Simulation summary

With DFT-r2SCAN, we obtain for Pt₆Ba₂SiP in R3̄m, rhombohedral an elastic shear modulus of 37.3 GPa, a modulus of elasticity in tension of 102 GPa, a Poisson's ratio of 0.37, a density of 12.2 g/cm^3, a bulk modulus (K) of 131 GPa and an elastic anisotropy index Aᵁ of 0.31.
With r2SCAN+rVV10, we obtain for MgY₂Te₄ in Fd3̄m, cubic (at a temperature of 300 K) a frequency below which phonons contribute 50% of κL of 27 cm^-1 and a frequency below which phonons contribute 90% of κL of 76 cm^-1.
With DFT-PBEsol, we obtain for NiRu₂Y₃ in P4/mmm, tetragonal a bulk elastic modulus of 113 GPa.
Calculations on CF4 in C2/c with r2SCAN+rVV10 yield a C11 of 21.8 GPa, a C12 of 5.6 GPa, a C13 of 5.3 GPa, a C22 of 19.5 GPa, a C23 of 4.0 GPa and a C33 of 20.7 GPa.
With DFT-r2SCAN, we obtain for SrSO₄ in Cmcm, orthorhombic an E_form of -2.42 eV per atom. Measurements on SrSO4 (celestite, Pnma) find a formation enthalpy of -1453.2 kJ/mol (298 K).
Calculations on ZnMoTi₃ in Cmcm, orthorhombic with DFT-r2SCAN yield a mean net atomic charge of Ti from Bader analysis of 0.83 e, a mean net atomic charge of Mo from Bader analysis of -1.42 e and a mean net atomic charge of Zn from Bader analysis of -0.98 e.
Calculations on CdMg₃STe₃ in R3m, rhombohedral with DFT-r2SCAN yield a volume per atom of 31.1 Å³/atom.
With r2SCAN+rVV10, we obtain for Sr3Si2As4 in C2/c a calculated band-gap energy of 1.17 eV.
With DFT-HSE06, we obtain for ordered LaIn₀.₅Ga₀.₅ in P4/mmm, tetragonal an E_form of -0.63 eV per atom.
Calculations on O-site S (S_O) in tetragonal As₂O₅ (8b position, fractional coordinates 0.02, 0.76, 0.67, equilibrated with the material's decomposition products) with r2SCAN with HSE06 band edges yield a formation energy ΔEf with the Fermi level at the center of the bandgap of 3.89 eV.
Calculations on Ga₅AuTe₈ in C2, monoclinic with r2SCAN+rVV10 yield an Au 5d electron count per atom (filled states) of 9.8, an occupied Au 5d band centre relative to the VBM of -3.80 eV, a Ga 4s electron count per atom (filled states) of 1.2, an occupied Ga 4s band centre relative to the VBM of -7.42 eV, a Ga 4p electron count per atom (filled states) of 1.9 and a Te 5s electron count per atom (filled states) of 1.7.
Calculations on a defect pair of B-site Si and N-site O (Si_B–O_N) in BN in F4̄3m, cubic with DFT-HSE06 yield a metastable ε(2+/+) − Ev of 4.28 eV, a metastable Ec − ε(2+/+) of 1.52 eV, a metastable ε(+/0) − Ev of 3.60 eV and a metastable Ec − ε(+/0) of 2.20 eV.
Calculations on Nb₂TaN in C2/m, monoclinic with MACE-MPA-0 (machine-learned potential) (remark: without LO-TO splitting) yield a highest Γ-point phonon frequency of 584 cm^-1.
Calculations on Ta₂La₅O₁₂ in C2/m, monoclinic with DFT-r2SCAN yield a percent a-axis strain at 1% volumetric strain of 0.28, a Δb/b (%) per 1% ΔV/V of 0.34 and a percent change in lattice parameter c per 1% change in volume of 0.39.
With DFT-r2SCAN, we obtain for Sb-site Ge (Ge_Sb) (site 1 of 4) in Ga₅In₂P₃Sb₄ in R3m, rhombohedral (25% Ge-doped) a unit cell dimension a of 4.163 angstrom, a cell length c of 72.29 angstrom, a ⟨d⟩ from the doped site to its 4 NNs of 2.509 angstrom and a ΔV/V (per-atom volumes) of -3.047 %.
With PBEsol+D3(BJ), we obtain for SiCl₄ in I4̄3m, cubic (at a pressure of 1 GPa) a hole effective mass (harmonic mean over directions) of 1.523 m_e.
Calculations on Ti4Ni15Ga in P4/mmm with DFT-r2SCAN yield a volume per atom of 11.3 Å³/atom.
Calculations on tetragonal Pb₂CsBr₅ with DFT-HSE06 yield a calculated minimum direct band gap of 4.11 eV, a calculated fundamental gap including spin–orbit effects of 3.27 eV and a calculated direct band gap with SOC of 3.48 eV. As measured, it has an optical gap of 3.8 eV (powder, diffuse reflectance onset).
With DFT-r2SCAN, we obtain for Sc2Ti2GeSi in P4mm a total magnetic moment per atom of 0.00 μB/atom.
Calculations on Ru₃Nb₂Ta in Pmma, orthorhombic with DFT-r2SCAN yield an elastic shear modulus of 91.6 GPa, a modulus of elasticity in tension of 245 GPa, a Poisson's ratio of 0.34, a density of 11.7 g/cm^3, a bulk modulus (K) of 251 GPa and an elastic anisotropy index Aᵁ of 0.42.
With DFT-r2SCAN, we obtain for CoZr₃Si₃ in C2/m, monoclinic a density of states at the Fermi level of 0.37 per eV per atom.
With DFT-r2SCAN, we obtain for Au₃Mg₉Ca in C2/m, monoclinic an elastic shear modulus of 25.6 GPa, a modulus of elasticity in tension of 66.7 GPa, a Poisson's ratio of 0.30, a density of 5.18 g/cm^3, a bulk modulus (K) of 56.4 GPa and an elastic anisotropy index Aᵁ of 0.71.
With DFT-r2SCAN, we obtain for Zr₃O₂ in R3̄c, rhombohedral a lowest principal resistivity ρ_min at 300 K (phonon scattering only) of 56.12 uOhm cm.
Calculations on conduction electrons in BeZn₃S₄ in R3m, rhombohedral with HSE06+SOC yield a thermoelectric power at 300 K and a carrier density of 1e+18 cm⁻³ of -306 μV/K, a thermoelectric power at 300 K and a carrier density of 1e+19 cm⁻³ of -131 μV/K and a thermoelectric power at 300 K and a carrier density of 1e+20 cm⁻³ of -70 μV/K.